[r2SCAN] Y8P3NTe4 (space group R-3m): maximum ρλ over the transport axes = 75.5 ×10⁻¹⁶ Ω m²
[vdW-DF2] monoclinic Pt4NiCuAl9 (space group Cm), neutral Pt vacancy (V_Pt) (site 1 of 4), 45 atoms per supercell: near-Fermi-level density of states (DOS, window half-width ≈ 0.4 eV) = 0.440 states/eV per atom
[MS2] TbScO3 (space group Pnma) (remark: 4f levels left out): calculated E_g (direct) = 5.01 eV; vs measured: TbScO3 (Pnma): band gap 5.61 eV (film, ellipsometry)
[HSE06 fit to orders] perovskite gadolinium orthochromite, transition: Néel: Curie–Weiss temperature Θ_CW from a spin-model fit to HSE06 energies of magnetic orders = -63 K; vs measured: Curie-Weiss temperature -20 K (magnetic susceptibility)
[r²SCAN+rVV10] tetragonal BaPtAs (space group I41md): reflectivity for light of wavelength 450 nm = 31 %, reflectivity for light of wavelength 550 nm = 43 %, reflectivity for light of wavelength 633 nm = 44 %, reflectivity for light of wavelength 650 nm = 45 %
[r²SCAN + SOC] orthorhombic dilead trioxide (space group Cmcm), electrons: thermopower at 600 K for a doping level of 1e+18 cm⁻³ = -501 μV K⁻¹, thermopower at 600 K for a doping level of 1e+19 cm⁻³ = -305 μV K⁻¹, thermopower at 600 K for a doping level of 1e+20 cm⁻³ = -131 μV K⁻¹, thermopower at 600 K for a doping level of 1e+21 cm⁻³ = -50 μV K⁻¹
[r²SCAN with HSE06 band edges] inverse perovskite Ca3SnO, Sn-site N (N_Sn): transition level ε(+1/0) measured from the VBM = 0.27 eV, transition level ε(+1/0) measured down from the CBM = 0.10 eV
[r²SCAN+U and HSE06] trigonal Sr4Ni3O9 (space group P321): high-frequency relative permittivity = 4.68, ε_0 − ε_∞ = 17.2, refractive index n = 2.16, birefringence = 0.314, sub-gap reflectivity R = 0.135, electronic polarisability = 26.4 Å³ per formula unit
[r2SCAN] perovskite-type RbNbO3 (space group Amm2): gravimetric heat capacity at constant volume (298 K) = 0.440 J/(g K)
[r2SCAN] monoclinic NiRuGe (space group Cm): interband imaginary permittivity ε″ at 3 eV = 14, interband imaginary permittivity ε″ at 5 eV = 8.0
[r2SCAN] Heusler Rh2MnSn (space group Fm-3m): d_NN(Rh–Mn) = 2.71 Å, d_NN(Rh–Sn) = 2.71 Å
[r2SCAN] CoRuSb4 (space group P2/m): energy above hull (E_hull) = 31 meV atom⁻¹, cohesion energy = 3.71 eV atom⁻¹, mass per unit volume = 8.62 g/cc, formation energy E_f calculated with spin–orbit coupling (SOC) = -0.172 eV atom⁻¹
[r2SCAN] monoclinic K3Rh2IrSe6 (space group C2/m): energy above hull (E_hull) = 3 meV atom⁻¹, cohesion energy = 3.81 eV atom⁻¹, mass per unit volume = 5.98 g/cc, formation energy E_f calculated with spin–orbit coupling (SOC) = -0.834 eV atom⁻¹
[r2SCAN] orthorhombic Sr4Ti4O11 (space group Amm2): volume = 13 Å³ per atom
[r2SCAN] triclinic ordered Al0.25In0.75P0.5As0.25Sb0.25 (space group P1), under uniaxial strain of -1% in the [010] direction: frequency of the lowest Γ-point optical mode (negative values denote imaginary frequencies) = 60.62 1/cm
[r²SCAN with HSE06 band edges] CdP2 (space group I4122), C on P's site (remark: further charges may be stable): ZPL of the conduction-band-to-defect transition (initial charge state 0) = 0.96 eV, reorganisation energy λ for electron capture by a centre of charge 0 = 0.89 eV, average vibrational quantum for electron capture by a centre of charge 0 = 26 meV, lower bound on the Huang–Rhys factor S for electron capture in charge state 0 = 33.9, configuration-coordinate crossing-point barrier for electron capture by the 0 charge state = 0.00 eV
[RPBE] NiB (space group Cmcm), (111) surface: ΔE_C (RPBE) = 2.88 eV
[r²SCAN+rVV10 with HSE06 band edges] rhombohedral HgInAsSe (space group R3m), H at an interstitial site (H_i), defect formation energy minimized over growth conditions: defect formation energy at mid-gap = 0.98 eV
[r2SCAN] ordered Hf0.5Zr0.5O2 (space group Pc), Ta-Al pair (Ta_Hf–Al_Hf), chemically ordered alloy: transition level ε(+1/0) measured from the VBM = 0.26 eV, transition level ε(0/−1) measured from the VBM = 4.22 eV, transition level ε(−1/−2) measured from the VBM = 4.38 eV
[r²SCAN+rVV10] inverse perovskite Ba3GeO(100) surface (space group Pnma), 7.5 Å thick film: calculated energy gap = 0.2 eV; vs measured: bulk Ba3GeO (orthorhombic inverse perovskite, Pnma): band gap 0.58 eV (ceramic, 300 K, diffuse reflectance)
[r²SCAN+rVV10] trigonal Hf4NbS8Te2 (space group P3m1), under uniaxial strain of -1% in the [11-20] direction: near-Fermi-level density of states (DOS, window half-width ≈ 0.4 eV) = 0.281 states/eV per atom, elastic strain energy = 0.875 meV atom⁻¹, uniaxial stress σ (positive in tension) = -1.224 GPa
[r²SCAN+U] Na2Mn(SO4)2·4H2O (space group P21/c): mean Bader charge on sodium atoms = 0.91 e, mean Bader charge on manganese atoms = 1.62 e, mean Bader charge on hydrogen atoms = 0.64 e, mean Bader charge on sulfur atoms = 4.06 e, mean Bader charge on oxygen atoms = -1.39 e
[PBEsol] orthorhombic ScZr2N (space group Cmmm): calculated energy gap = 0.0 eV
[PBEsol] monoclinic Al4B2N4AsP (space group Cm) (remark: doubtful): direction-averaged optical dielectric constant = 7.201, long-wavelength refractive index n_∞ averaged over polarisation directions = 2.683
[rSCAN] hexagonal BaCuP (space group P-6m2): ΔH_f = -0.9 eV atom⁻¹
[r2SCAN] tetragonal HoCr4Al8 (space group I4/mmm): volume = 16 Å³ per atom
[r²SCAN+rVV10, against HSE06's band edges] trigonal SiBCP (space group P3m1), H at an interstitial site (H_i): donor depth below E_c = 1.09 eV, acceptor CTL w.r.t. VBM = 0.37 eV, depth of the deepest CTL from the closest band edge = 0.37 eV, ΔE_form(H_i, q = +1) at the VBM = 2.22 eV
[r2SCAN] orthorhombic La2Pt4In3 (space group Cmce): ΔH_f = -0.9 eV atom⁻¹
[r2SCAN] YbPdZn (space group Pnma): C11 = 116 GPa, C12 = 60.5 GPa, C13 = 54.0 GPa, C22 = 106 GPa, C23 = 92.5 GPa, C33 = 122 GPa
[r²SCAN with HSE06 band edges] M-type holmium orthotantalate, Ta-site Co (Co_Ta) (remark: 4f levels left out): transition level ε(−1/−2) measured from the VBM = 2.41 eV, transition level ε(−1/−2) measured down from the CBM = 3.30 eV, transition level ε(−2/−3) measured from the VBM = 3.59 eV, transition level ε(−2/−3) measured down from the CBM = 2.12 eV
[HSE06] amorphous Si3N4, Fe on Si's site, mean over sites (remark: this method failed its lab check in oxides; a learned potential made the glass; only 2 of 6 sites gave a value): U_eff = E(q+1) + E(q−1) − 2E(q) at q = -1 = 1.75 eV, U_eff = E(q+1) + E(q−1) − 2E(q) at q = -2 = 1.04 eV
[r2SCAN] rhombohedral ScCo3Si7 (space group R-3c): interband imaginary permittivity ε″ at 0.5 eV = 9.4, interband imaginary permittivity ε″ at 0.75 eV = 13, interband imaginary permittivity ε″ at 1 eV = 25, interband imaginary permittivity ε″ at 1.25 eV = 25, interband imaginary permittivity ε″ at 1.5 eV = 19, interband imaginary permittivity ε″ at 2 eV = 27